| crystal | space group | case | theory | remark | result | observed |
|---|---|---|---|---|---|---|
| Co2Cu3Au3 | #10 | - | MACE-MPA-0 (machine-learned potential) | without LO-TO splitting | highest Γ-point phonon frequency 217 cm^-1 | - |
| CsK2PuO5 | #71 | - | r2SCAN | - | hole effective mass along the b axis 3.1 mₑ; c-axis hole effective mass 5.5 mₑ; m_h* along a 7.5 mₑ | - |
| calcium hexafluorotitanate | #225 | - | PBEsol | - | mean atomic volume 17.4 Å³ per atom | CaTiF6 (R-3m): volume 16.99 Å³/atom (diffraction) |
| ReSb5O12(SO4)4 | #146 | - | HSE06 | - | calculated band-gap energy 1.45 eV | - |
| BaRh2Sn | R-3m | +1.5% uniaxial strain along [0001], other dimensions held | PET-OMAD-S (machine-learned potential) | - | strain energy per atom 1.406 meV per atom; uniaxial tensile stress (negative in compression) 1.203 GPa | - |
| a-Si0.71Y0.2La0.09OxNy (N/(N+O) = 0.32) | - | - | r2SCAN+rVV10 | a learned potential made the glass | ρ 3.657 g/cm3; tensile modulus 110.648 GPa; mean cationic coordination number ⟨CN⟩ 4.716; bond length (mean) 1.974 Å; formation energy E_f -2.564 eV atom⁻¹ | - |
| Cs2Rb3AgCl6 | #12 | - | r2SCAN+rVV10 | - | mean atomic volume 35.2 Å³ per atom | - |
| full-Heusler TiFe2Ge | #225 | - | PET-OMat-S (machine-learned potential) | - | speed of sound (longitudinal, polycrystalline) 6.849 km/s; speed of sound (shear waves, polycrystal) 3.975 km/s; elastic-constant Debye temperature T_D 572.3 K | - |